Computed values

Formula & Space group & Case & Functional & Remark & Result & measured \\
\hline
rhombohedral RbLaS2 & R-3m & - & r²SCAN & - & lattice contribution to the thermal conductivity along a at 300 K (Boltzmann transport, r2SCAN functional) 3.64 W/mK; b-axis lattice thermal conductivity at 300 K from the Boltzmann transport equation with r2SCAN 3.64 W/mK; c-axis phonon thermal conductivity κ$_{ph}$ at T = 300 K (Boltzmann transport equation, r²SCAN meta-GGA) 2.01 W/mK; mean free path above which phonons carry half of the heat at 300 K (Boltzmann transport, r²SCAN) 22.1 nm; four-phonon scattering rate of heat-carrying phonons normalized to their total rate at 300 K (Boltzmann equation, r2SCAN functional) 10.4 % & - \\
Rb$_3$Sm(BO$_3$)$_2$ & P-3m1 & - & HSE06 & 4f levels left out & calculated minimum direct band gap 4.37 eV & - \\
Ba$_2$Ag$_3$Ga$_4$Al & P-4m2 & - & r²SCAN & - & shortest Ag–Ga bond length 2.69 Å; shortest Ga–Al bond length 2.69 Å; shortest Ba–Ag bond length 3.48 Å & - \\
Tl$_3$AgPu$_2$Se$_6$ & C2/m & - & r2SCAN+rVV10 & - & effective mass of electrons along the crystallographic b axis 3.9 m₀; electron effective mass along the a axis 4.0 m₀ & - \\
Ca$_2$PtAlO$_6$ & P2$_1$/c & at 300 K & r²SCAN & metallic, and in good metals electrons carry most of the heat; the lattice part leaves out scattering by electrons, so may be too high & lattice thermal conductivity κ$_L$ in the a direction 7.7 W/mK; lattice thermal conductivity along the b axis 7.9 W/mK; c-axis phonon thermal conductivity k$_{ph}$ 8.7 W/mK & - \\
Rb$_4$LaNp$_3$S$_8$ & R-3m & - & r2SCAN+rVV10 & - & ΔE$_f$ -1.99 eV per atom & - \\
C$_{36}$H$_{32}$O$_4$ & P-1 & at 1 GPa & r2SCAN+D3(BJ) & - & mean atomic volume 8.5 A^3/atom & C36H32O4 (P-1) at ambient pressure: volume 9.75 Å³/atom (293 K, diffraction) \\
LiIrSn$_4$ & I4/mcm & - & r²SCAN & - & ρλ along the worst axis 70.5 ×10⁻¹⁶ Ω m² & - \\
Sr3PtAu2 & Cmmm & - & r²SCAN & - & average atomic basin volume of strontium from Bader analysis 18.8 Å³; average atomic basin volume of platinum from Bader analysis 34.3 Å³; average atomic basin volume of gold from Bader analysis 34.1 Å³ & - \\
Sc$_3$ZrFe & Pnma & - & r²SCAN & - & average atomic basin volume of scandium from Bader analysis 15.1 Å³; average atomic basin volume of zirconium from Bader analysis 27.8 Å³; average atomic basin volume of iron from Bader analysis 31.7 Å³ & - \\
Ce$_2$Si$_7$ & Cmmm & - & r²SCAN & - & stiffness coefficient c$_{11}$ 147 GPa; stiffness coefficient c$_{12}$ 61.7 GPa; stiffness coefficient c$_{13}$ 60.5 GPa; stiffness coefficient c$_{22}$ 205 GPa; stiffness coefficient c$_{23}$ 76.5 GPa; stiffness coefficient c$_{33}$ 157 GPa & - \\
SiO$_2$(001) (P4$_1$2$_1$2)/monoclinic LaNbO$_4$(110) junction & - & - & r2SCAN+rVV10 & - & shortest nearest-neighbor distance across the interface 1.64 Å & - \\